Calculated properties

NaGdSe2 (R-3m)
functional: r²SCAN+rVV10
cell volume per atom: 26 Å³/atom

V4WOs (Cmmm)
functional: PET-OMat-S (machine-learned potential)
cell volume per atom: 14 Å³/atom

TaPdCu (P-6m2)
functional: DFT-HSE06
cell volume per atom: 15 Å³/atom

MnAl (P4/mmm), P = 10 GPa
functional: DFT-r2SCAN
remark: doubtful
cell volume per atom: 13 Å³/atom

C22H17N (C2), P = 3 GPa
functional: rVV10
remark: doubtful: the cell isn't fully relaxed
cell volume per atom: 8 Å³/atom
experiment: C22H17N (C2) at ambient pressure: volume = 9.67 Å³/atom (133 K, diffraction)

CaSnS2 (P4/mmm)
functional: DFT-PBEsol
cell volume per atom: 23 Å³/atom

KZn12Al (Fm-3c)
functional: DFT-r2SCAN
cell volume per atom: 16 Å³/atom

Mg2Cd2Se2TeS (P1)
functional: DFT-r2SCAN
cell volume per atom: 28 Å³/atom

Bi8SeS5Te6 (Pm)
functional: PET-OMat-S+D3(BJ) (machine-learned potential)
cell volume per atom: 30 Å³/atom

NaTlBr4 (P2_12_12_1)
functional: r²SCAN+rVV10
cell volume per atom: 32 Å³/atom

Ca2NF (Fd-3m)
functional: DFT-r2SCAN
cell volume per atom: 15 Å³/atom

In3Al2P3As2 (R3m)
functional: DFT-PBEsol
cell volume per atom: 24 Å³/atom

Ra2AgO3 (Immm)
functional: DFT-r2SCAN
cell volume per atom: 20 Å³/atom

CuAlCOCl4 (P-1)
functional: r²SCAN+rVV10
cell volume per atom: 23 Å³/atom
experiment: volume = 24.41 Å³/atom (298 K, diffraction)

Y4CS2 (Cmmm)
functional: DFT-r2SCAN
cell volume per atom: 23 Å³/atom

ordered RuI2.5Cl0.5 (Amm2)
functional: r²SCAN+rVV10
cell volume per atom: 31 Å³/atom